DFT results

With r2SCAN with HSE06 band edges, we obtain for a substitutional Sn impurity at the Bi site in delta-BiB3O6 (at the allowed chemical potentials that minimize its formation energy) a formation energy with Fermi level at valence band top (charge +1) of -0.61 eV, a formation energy with Fermi level at valence band top (charge 0) of 1.33 eV and a formation energy with Fermi level at valence band top (charge -1) of 3.58 eV.
With r2SCAN+rVV10, we obtain for Ba2N2Se in C2/c an elastic constant (C44) of 20.8 GPa, an elastic constant (C55) of 29.6 GPa, an elastic constant (C66) of 46.7 GPa, an elastic constant (C15) of -4.3 GPa, an elastic constant (C25) of -10.9 GPa and an elastic constant (C35) of 13.7 GPa.
With r2SCAN with HSE06 band edges, we obtain for a substitutional N impurity at the O site in hexagonal Sr3Ta6Si4O26 in P-62m, no. 189 (3g position, fractional coordinates 0.71, 0, 0.5, growth environment where the defect forms most readily) (remark: further charges may be stable) a formation energy with Fermi level at valence band top (charge +3) of -2.56 eV, a formation energy with Fermi level at valence band top (charge +2) of -1.14 eV, a formation energy with Fermi level at valence band top (charge +1) of 0.60 eV, a formation energy with Fermi level at valence band top (charge 0) of 2.73 eV and a formation energy with Fermi level at valence band top (charge -1) of 4.70 eV.
Calculations on Sr2Sn3O8 in C2/m with DFT (r2SCAN) yield a shear modulus of 46.3 GPa, a Young's modulus of 122 GPa, a Poisson ratio of 0.32, a density of 5.64 g/cm³, a hydrostatic bulk modulus of 112 GPa and a universal anisotropy index of 0.73.
Calculations on orthorhombic SrCo2Al3 in Cmcm, no. 63 with DFT (r2SCAN) yield an energy of formation of -0.32 eV/atom.
With DFT-PBEsol, we obtain for orthorhombic HfZr3Ga2 in Fmm2, no. 42 a volume of 19.6 Å³/atom.
Calculations on MoNiB2 in Pnma with DFT (r2SCAN) yield a volume of 9.1 Å³/atom.
With r2SCAN+rVV10, we obtain for trigonal HgInZrI6 in P312, no. 149 an electron mass (in the ab plane) of 3.1 m_e and an electron mass (along c) of 34 m_e.
With r2SCAN+rVV10, we obtain for tetragonal YInBi in I4/mmm, no. 139 a nearest neighbours (Y–Bi) of 3.19 Å and a nearest neighbours (Y–In) of 3.21 Å.
Calculations on C migration by the interstitial mechanism in MgO in Fm-3m (rock-salt, charge 0, unpaired electrons: 2) with hybrid DFT (HSE06) yield a migration barrier (in all three dimensions) of 3.12 eV.
With DFT (r2SCAN), we obtain for rhombohedral Ba2CuO2Cl in R-3m, no. 166 an energy of formation of -2.36 eV/atom.
Calculations on rhombohedral Cd3HgSb4As4 in R3m, no. 160 (ε_biax = +1.5% in the (0001) plane) with hybrid DFT (HSE06) yield a density of states within about 0.4 eV of the Fermi level of 0.339 states/eV per atom and a mean in-plane stress, positive in tension of 0.961 GPa.
Calculations on amorphous Si56N44 (mass density 2.440 g cm⁻³) with r2SCAN+rVV10 (remark: a learned potential made the glass) yield a Young's modulus of 165.732 GPa, a mean coordination of 3.507, a mean bond length of 1.920 Å, a formation energy of -0.688 eV/atom and a pressure of -6.245 GPa.
With DFT (r2SCAN), we obtain for tetragonal Ca5Pd2Au in I4/mcm, no. 140 a nearest neighbours (Pd–Pd) of 2.73 Å, a nearest neighbours (Ca–Pd) of 3.00 Å and a nearest neighbours (Ca–Au) of 3.26 Å.
With DFT (r2SCAN), we obtain for Y3Ni2Sn4 in C2/m a states at Fermi level with spin-orbit coupling of 0.51 per eV per atom.
With DFT (r2SCAN), we obtain for the (110) surface of SrGe2O5 in C2/c (ending in O over Sr) a filled surface states above valence top of 1.05 eV and a tensile surface stress averaged over directions of 2.3 N/m.
With r2SCAN+U, we obtain for monoclinic Ca2CoO4 in P21/c, no. 14 an electron density of states mass of 19 m_e, an effective density of conduction states at 300 K of 2.1e+21 per cm³, a distance to the next conduction band of its spin of 0.00 eV, a hole mass of 10 m_e, a hole density of states mass of 8.5 m_e and an effective density of valence states at 300 K of 6.2e+20 per cm³.
Calculations on monoclinic HfSSe in P2, no. 3 with r2SCAN+D3(BJ) yield a shear modulus (Hill average) of 10.18 GPa, a Young's modulus (Hill average) of 26.27 GPa and a Poisson's ratio (Hill average) of 0.291.
With DD-RSH-CAM, we obtain for a substitutional Al impurity at the Si site in zircon-type HfSiO4 (remark: further charges may be stable) a zero phonon line (electron capture at charge 0) of 6.93 eV, a relaxation energy (electron capture at charge 0) of 1.59 eV, a mean phonon energy (electron capture at charge 0) of 59 meV, a lower bound on the Huang Rhys factor (electron capture at charge 0) of 26.7, a classical barrier to nonradiative capture (electron capture at charge 0) of 4.50 eV and an emission peak if radiative (electron capture at charge 0) of 5.35 eV.
Calculations on Sc4SnGeC2 in P-6m2 with DFT (r2SCAN) yield an elastic constant (C11) of 209 GPa, an elastic constant (C12) of 63.9 GPa, an elastic constant (C13) of 43.2 GPa, an elastic constant (C33) of 224 GPa and an elastic constant (C44) of 67.4 GPa.
Calculations on simmonsite Na2LiAlF6 with DFT (r2SCAN) yield an isochoric specific heat at 298 K of 1.05 J/(g K).
With DFT (r2SCAN), we obtain for MoFeIr6 in P4/mmm a field gradient Vzz (Fe) of 0.36 ×10²¹ V/m².
Experimentally, In6S7 (P21/m) has a band gap of 0.64 eV (single crystal, electrical conductivity and Hall coefficient against temperature). Calculations on monoclinic In6S7 in P21/m, no. 11 (based on the r2SCAN crystal structure) with B3LYP yield a computed least direct gap of 1.24 eV.
With r2SCAN+rVV10, we obtain for the neutral Se vacancy in trigonal Mo2SeS3 in P3m1, no. 156 (μ_Se at the Se-rich limit) a defect formation energy of 2.55 eV.